Calculated properties

At the MACE-MPA-0+D3(BJ) (machine-learned potential) level, AlN shows a volume of 10 Å³/atom. Measurements on AlN (P63mc) find a volume of 10.43 Å³/atom (diffraction).